Computed values

r2SCAN+U gives TiSb3P6O24 (R3) a hull distance of 20 meV per atom, a ρ of 3.56 g cm⁻³ and a DFT+SOC formation energy of -2.266 eV atom⁻¹.

r2SCAN gives TiZrEuSrO6 (F-43m) an abs. cross section per particle volume (small sphere in water, 400–700 nm) of 0.92 μm²/μm³ and an abs. cross section per particle volume (small sphere in water, 700–1350 nm) of 3.0 μm²/μm³.

HSE06 predicts that Bi2O2S (Pnnm) has a computed bandgap energy of 1.60 eV.

r2SCAN+rVV10 gives rubidium mercury selenide (Rb6HgSe4) (P6_3mc) an electron eff. mass (ab plane) of 0.32 m0 and an electron effective mass along c of 0.37 m0.

r2SCAN gives gadolinium nickel arsenide (Gd2Ni12As7) (P-6) a stiffness coefficient c11 of 240 GPa, a stiffness coefficient c12 of 132 GPa, a stiffness coefficient c13 of 111 GPa, a stiffness coefficient c33 of 231 GPa and a stiffness coefficient c44 of 46.9 GPa.

r2SCAN+rVV10 shifted to the HSE06 gap predicts that PtS6Cl2 (P-1) has a static index of refraction (electronic only) of 2.39, an electronic contribution to the dielectric constant of 5.72, an index of refraction at 589 nm of 2.53, a birefringence Δn at long wavelengths of 0.582, a birefringence (λ = 589 nm) of 0.675 and a direct optical absorption onset E_onset at 1 μm⁻¹ of 3.01 eV.

r2SCAN predicts that CeGa intermetallic (Cmcm) has a Ce local moment of 1.01 μB.

r2SCAN predicts that CuGa5Se8 (P-42m) (at 600 K) has an intragrain lattice thermal conductivity along a for a grain size of 100 nm of 2.3 W m-1 K-1, a lattice contribution to the thermal conductivity along b within one grain of size 100 nm of 2.3 W m-1 K-1 and a single-grain lattice thermal conductivity κ_l (c axis, 100 nm grain) of 1.4 W m-1 K-1.

HSE06 with spin-orbit coupling where it matters, at 300 K gives stannite SnCdCu2S4 (I-42m) a HSE06 electron DOS mass of 0.16 m0.

r2SCAN gives hexagonal Laves phase Os2Gd a spontaneous magnetization of 1.43 T and a degree of spin polarisation at the Fermi energy of 14 %. Experimentally, it has a saturation moment per atom of 2.23 μB (MgZn2 type, 0 K).

r2SCAN predicts that Hf2Fe3Co intermetallic (R-3m) has a plasma energy of 3.92 eV, a Fermi velocity v_F (rms) of 3.97 ×10⁵ m/s, a resistivity–mean free path product (ρλ) of 13.2 ×10⁻¹⁶ Ω m², a lowest Drude plasma frequency of 3.88 eV, a ħω_p (max) of 4.01 eV and a resistivity × MFP along the best axis of 12.7 ×10⁻¹⁶ Ω m².

r2SCAN gives ScPdPtIn (F-43m) a spectral position of the reflectivity minimum of 520 nm and a R_min at the reflectivity dip of 32 %.

HSE06 predicts that Zr2N2Te (P-3m1) has a density of states within about 0.2 eV of the Fermi energy of 0.075 states/eV per atom.

HSE06 predicts that CsCe(CO3)2 (C2/c) has a computed direct gap E_g^dir of 4.48 eV.

r2SCAN+U predicts that KCdCrF6 (P-31c) has a hull distance of 24 meV per atom and a ρ of 3.56 g cm⁻³.

r2SCAN gives NiSiAsO (P4/nmm) an average interband ε₂ between 800 and 2500 nm of 16.

r2SCAN+U gives magnesium nickel oxide (Mg2NiO3) (C2/m) a maximum local magnetic moment of 1.69 μB, a spontaneous magnetization of 0.00 T and a magnetic energy difference ΔE = E_other − E_FM (lowest-energy other order) of -2 meV per magnetic atom.

r2SCAN+rVV10 predicts that NaScIn2Br6 (R3) has a n(Sc 3d) per atom summed over filled states of 1.5, a n(In 5s) per atom summed over filled states of 2.0, an occupied In 5s band center relative to the valence band maximum of -2.13 eV, a n(In 5p) per atom summed over filled states of 0.8, a n(Br 4p) per atom summed over filled states of 5.4 and an occupied Br 4p band center relative to the valence band maximum of -2.22 eV.

r2SCAN gives Sc3NiSi3 (C2/m) a modulus of rigidity of 77.4 GPa, a Young modulus of 191 GPa, a Poisson's ratio ν of 0.23, a ρ of 3.95 g cm⁻³, a B of 119 GPa and a universal anisotropy index A^U of 0.06.

r2SCAN+rVV10 gives NaSCN·2H2O (C2/c) a DOS effective mass m_d* of the conduction band of 0.65 m0, an effective conduction band density of states (300 K) of 1.3e+19 cm⁻³, a spacing of the two lowest CBs of 0.33 eV, a hole effective mass of 4.5 m0, a hole DOS effective mass of 6.6 m0 and a VB effective density of states at room temperature of 4.3e+20 cm⁻³.

HSE06+SOC predicts that conduction-band electrons in half-Heusler SnPdTi (F-43m) has a highest power factor normalised by the relaxation time at room temperature of 13 ×10¹⁰ W/(m K² s), a highest power factor normalised by the relaxation time at 600 K of 33 ×10¹⁰ W/(m K² s) and a highest power factor normalised by the relaxation time at 900 K of 58 ×10¹⁰ W/(m K² s).

r2SCAN+rVV10 predicts that NiAl(110) on CeO2(111) (fluorite structure) (remark: this method failed its lab check) has a work of separation of 1.37 J/m2, a work of adhesion W_ad (at most 2γ_metal) of 1.37 J/m2 and a contact angle θ of 108 degrees.

r2SCAN gives LaCeGeSi (Amm2) an average Bader charge of La of 1.27 e, an average Bader charge of Ce of 1.23 e, an average Bader charge of Ge of -1.25 e and an average Bader charge of Si of -1.25 e.

r2SCANh predicts that zirconium tin oxide (ZrSn3O8) (Pmmm) has a computed smallest direct gap of 3.161 eV.

r2SCAN gives Au on the Pt site in TiTaPtAl3 intermetallic (Amm2) (1 out of 6) a substitution energy of 1.00 eV.

a fit to the RPA's screening (on r2SCAN's bands) predicts that gallium aluminum nitride (GaAl2N3) (Cm) has a range-separation parameter μ of 1.40 Å⁻¹.

r2SCAN gives AgAs2O6 (C2/c) a ⟨V_Bader⟩(Ag) of 16.1 Å^3, a ⟨V_Bader⟩(As) of 7.6 Å^3 and a ⟨V_Bader⟩(O) of 15.4 Å^3.

r2SCAN-L gives sodium indium selenide (NaInSe2) (P-6m2) a cell volume per atom of 26.2 Å^3/atom. As measured, NaInSe2 (R-3m) has a volume of 23.79 Å³/atom (diffraction).

r2SCAN gives samarium nickel germanide (SmNiGe) (Pnma) a nickel electric field gradient (V_zz) of 2.94 ×10²¹ V/m², an EFG asymmetry parameter η at the Ni site of 0.91, a modulus of the nickel nuclear quadrupole coupling e²Qq/h of 11.5 MHz, a Ni NQR frequency ν_NQR (highest line) of 6.49 MHz, a germanium electric field gradient (V_zz) of 5.87 ×10²¹ V/m² and an EFG asymmetry parameter η at the Ge site of 0.27.

r2SCAN with HSE06's shift gives amorphous 74.9SiO2·11.7Nb2O5·13.4ZrO2 (remark: a learned potential made the glass) a computed Tauc optical gap of 4.867 eV and an index of refraction at 633 nm of 1.653.

r2SCAN+rVV10 with HSE06 band edges gives Sn on Bi's site in TlBiS2 (R-3m) (in the growth that favours it most) a formation energy ΔE_f with the Fermi level at the center of the bandgap of 0.13 eV.

r2SCAN with HSE06 band edges gives a vacant Zn site in Zn2GeSiP4 (I-4) (2c site at fractional coordinates (0, 0.5, 0.25), growth optimized for forming this defect) (remark: further charges may be stable) a formation energy at the VBM for charge state +2 of 1.83 eV, a formation energy at the VBM for charge state +1 of 2.35 eV, a formation energy at the VBM for charge state 0 of 3.35 eV and a formation energy at the VBM for charge state -2 of 3.58 eV.